Simulation summary

compound	symmetry	case	observed	theory	volume per atom [Å³/atom]
MgZn2Se3	Imm2	-	-	HSE	24.2
L12 ZrPt3	Pm-3m	-	volume = 15.88 Å³/atom (diffraction)	r²SCAN	16.3
Li4Ni3Mn5O16	P2/m	-	-	HSE	9.6
In4BAs3Sb2	Cm	-	-	HSE	27.2
CoAu2Mo2Te5	R-3m	-	-	r²SCAN+rVV10	24.4
Al2Se2Te	I41md	-	-	OFR2	28.1
CuBeGaSe3	Cm	-	-	HSE	20.3
BaYAuTe2Se	Cmcm	-	-	r²SCAN+rVV10	29.6
Cu3TaTe3S	R3m	-	-	r²SCAN+rVV10	24.4
Mo7AgTe3Se11	R3	-	-	r²SCAN+rVV10	23.4
Y5Sc	Amm2	-	-	r²SCAN	32.2
HgSn4PbSe6	P2/m	+3% equibiaxial strain in (010)	-	r²SCAN	27.9
ZnCd5SeS3Te2	Cm	-	-	Stillinger-Weber (force field)	27.3
Na3La2B3O9	Amm2	-	-	r²SCAN	12.5
TaTiBa2O6	Fm-3m	-	-	revTPSS	13.4
CdPb3SeTe3	Amm2	-	-	HISS	33.2
MgY3Ga2	P4/mmm	-	-	r²SCAN+D3(BJ)-ATM	23.8
Ba2PdLi	R3m	-	-	vdW-DF-C09	34.2
Co2PdFe2Mn	P2/m	-	-	r²SCAN	12.7
NiFe3Y2	R-3m	-	-	r²SCAN	16.4
Ni2AuZn3	P4/mmm	-	-	optB88-vdW	13.5
CoNb4As	P4/mcc	-	-	r²SCAN	16.3
AlB2-type TiB2	P6/mmm	-	volume = 8.59 Å³/atom (diffraction)	TM	8.4
CaCoIrB2	I-4m2	-	-	r²SCAN	13.8